Computed values

Q: What does r2SCAN give for LaNi2Al3 [Cmcm]?
A: The density is 5.54 g/cm³, the energy above competing phases is -22 meV/atom, the cohesive energy is 4.66 eV/atom and the states at Fermi level is 0.42 per eV per atom.

Task: estimate the PBEsol result for B1 magnesia (+3% biaxial strain in the (001) plane, other dimensions held).
Answer: calculated band gap 4.1 eV
Experimentally, unstrained MgO (magnesia, Fm-3m) has a band gap of 7.8 eV.

Task: estimate the LDA result for a (010)-oriented Zr2CoP surface [P21/m] (7.3 Å film).
Answer: work function 3.8 eV

Q: What does PBEsol give for Sc2AlN [P63/mmc]?
A: The resistivity at 300 K of a square wire 8 nm wide is 28.3 μΩ cm.

Task: estimate the HSE06 result for AlBNP [P3m1] (-0.5% uniaxial strain along [1-100]).
Answer: calculated smallest direct gap 2.193 eV

Q: What does r2SCAN+rVV10 give for YCBr [C2/m]?
A: The ratio of the second-greatest to the greatest of the three principal plasma energies is 0.75.

Q: What does optB88-vdW give for a free-standing 2D crystal of Pt3Se4S2 [R3] (2 layers)?
A: The cleavage energy is 0.5 J/m2.

Task: estimate the PBEsol result for TiMo2Pt [P42/mmc].
Answer: density of states within about 0.2 eV of the Fermi level 1.254 states/eV per atom, shear modulus (Hill average) 90.94 GPa, Young's modulus (Hill average) 243.3 GPa, elastic constant C11 462.8 GPa, elastic constant C12 157.5 GPa and elastic constant C13 143.6 GPa

Task: estimate the PBE result for BaZn [Pm-3m].
Answer: volume 36 Å³/atom

Q: What does PBEsol give for sphalerite zinc(II) selenide?
A: The calculated band gap is 1.2 eV.
When it is measured, the band gap is 2.6 eV (0 K).

Q: What does PBE give for Ba2Ir3PtSn4 [P4mm]?
A: The volume is 24 Å³/atom.

Q: What does BEEF-vdW give for Ba3InSb3 [C2/m]?
A: The magnetic moment is 0.0 μB/atom.

Task: estimate the r2SCAN+U+rVV10 result for MnCrB2O5 [P-1].
Answer: formation energy -2.3 eV/atom

Q: What does SCAN give for zinc-blende CdS [F-43m] (at 4 GPa)?
A: The volume is 24 Å³/atom.
When CdS (F-43m) at ambient pressure is measured, the volume is 24.81 Å³/atom (diffraction).

Task: estimate the r2SCAN result for InGa3AsP3 [Cm].
Answer: electronic permittivity by r2SCAN 10.01

Task: estimate the PET-MAD-S 1.6 (machine-learned potential) result for GaAl2Sb2As [I-4m2].
Answer: lowest optical phonon at the zone centre (negative if imaginary) 63.89 cm⁻¹, mean lattice thermal conductivity at 300 K 25.85 W/(m K), lattice thermal conductivity across the c axis at 300 K 28.25 W/(m K) and mean lattice thermal conductivity at 300 K with a single isotope of each element 26.29 W/(m K)

Q: What does PBEsol, Reuss's bound at 300 K give for molybdenum diphosphide (MoP2) [Cmc21]?
A: The Reuss bulk modulus at 300 K by PBEsol is 184.1 GPa.
In the lab, MoP2 (Cmc21) shows a bulk modulus of 238 GPa (equation-of-state fit to compression data).

Q: What does r2SCAN give for Fr5Pb2F9 [I4/mmm]?
A: The volume is 26 Å³/atom.

Task: estimate the PET-MAD-S 1.6 (machine-learned potential) result for hexagonal close-packed zinc (remark: doubtful: it relaxed to a cell whose proportions differ from the given one's by over 8%).
Answer: volume 15 Å³/atom
When it is measured, the volume is 15.21 Å³/atom (diffraction).

Task: estimate the r2SCAN result for NaHfF5 [Pnma].
Answer: static dielectric constant 6

Q: What does r2SCAN give for 3R-CuRhO2?
A: The lattice constant a is 3.089 Å, the lattice constant c is 17.07 Å, the density is 7.008 g/cm³, the mean distance to the nearest neighbour is 1.887 Å, the shortest distance from Rh to its first shell of neighbours is 2.051 Å and the longest distance from Rh to its first shell of neighbours is 2.051 Å.
As measured, CuRhO2 (R-3m) has a = 3.075, c = 17.165 Å (diffraction).

Task: estimate the GW (G0W0 from PBEsol) result for zinc-blende CdTe [F-43m] (-1.5% biaxial strain in the (110) plane).
Answer: calculated smallest direct gap 1.304 eV
In experiments on unstrained CdTe (F-43m), the band gap is 1.49 eV (300 K).

Task: estimate the r2SCAN result for Mg2Pd2Sn [P-3m1].
Answer: magnetic moment 0.0 μB/atom

Task: estimate the r2SCAN result for RhIrO4 [P21/c].
Answer: magnetic moment 0.0 μB/atom

Task: estimate the harmonic phonons (r2SCAN+U+rVV10, with PBEsol+U's Born charges) result for KNiCrF6 [P-31c] (element: Ni).
Answer: lowest optical phonon at Γ (negative if imaginary) by r2SCAN+U 50 cm⁻¹, highest phonon at Γ without the LO shift by r2SCAN+U 591 cm⁻¹, lowest phonon among the waves that double the cell (negative if imaginary) by r2SCAN+U 34 cm⁻¹, most imaginary phonon (negative, or 0 if there is none) by r2SCAN+U 0 cm⁻¹, top of the phonon spectrum by r2SCAN+U 592 cm⁻¹ and mean phonon frequency by r2SCAN+U 289 cm⁻¹

Task: estimate the GFN1-xTB (tight binding) result for α-tin (-1.2% biaxial strain in the (111) plane).
Answer: volume 34 Å³/atom
Experiment gives unstrained Sn (Fd-3m) a volume of 34.19 Å³/atom (diffraction).

Task: estimate the r2SCAN+rVV10 result for K3GdF6 [P21/c].
Answer: density 3.50 g/cm³, energy above competing phases 48 meV/atom and cohesive energy 4.79 eV/atom

Q: What does rev-vdW-DF2 give for Tl4NbMoS4 [Pm]?
A: The volume is 23 Å³/atom.

Task: estimate the PBE result for NaBaInP2 [P21/c].
Answer: density 4.07 g/cm³, energy above competing phases -32 meV/atom and cohesive energy 3.14 eV/atom

Task: estimate the PBEsol, harmonic result for HgTl3Bi [I4mm].
Answer: lowest optical phonon at Γ (negative if imaginary) by PBEsol 23 cm⁻¹, highest phonon at Γ without the LO shift by PBEsol 75 cm⁻¹, lowest phonon among the waves that double the cell (negative if imaginary) by PBEsol 12 cm⁻¹, most imaginary phonon (negative, or 0 if there is none) by PBEsol 0 cm⁻¹, top of the phonon spectrum by PBEsol 81 cm⁻¹ and mean phonon frequency by PBEsol 47 cm⁻¹

Q: What does LDA give for a (110)-oriented cubic gallium antimonide surface (11.0 Å film)?
A: The surface electron affinity is 4.4 eV.
In the lab, it shows a surface electron affinity of 4.06 eV (single crystal, (110) face, photoelectric threshold minus gap).

Q: What does PET-OMAD-S (machine-learned potential) give for WZrTi2N2 [Amm2]?
A: The bulk modulus is 222 GPa.